Calculated properties

- β-silicon nitride [P6_3/m]: r2SCAN maximum zone-center phonon frequency without the nonanalytic correction 1068 1/cm, scattering efficiency S of the strongest band at Raman shifts from 700 to 1400 cm⁻¹ 4.45 10⁻⁹ per cm and steradian, integrated intensity of the strongest Raman peak between 700 and 1400 cm⁻¹ relative to the whole spectrum 11 %, combined scattering efficiency of all Raman peaks from 700 to 1400 cm⁻¹ (longitudinal optical phonons omitted) 16.8 10⁻⁹ per cm and steradian [experiment: highest zone-centre phonon 1047 cm⁻¹ (Raman)]
- KCu4MgV3O13 [P21/m]: r2SCAN+U maximum zone-center phonon frequency without the nonanalytic correction 962 1/cm, strongest IR peak intensity normalized to the sum of all IR intensities 10 %, IIR of the most intense line 1586 km/mol per formula unit, volume-normalized sum of all IR mode intensities 61.17 km/mol per Å³, position of the strongest IR band 621 1/cm
- B10FePa2 [Pbam]: r2SCAN maximum zone-center phonon frequency without the nonanalytic correction 1265 1/cm, minimum optical vibrational frequency 75 1/cm, RMS phonon frequency 633 1/cm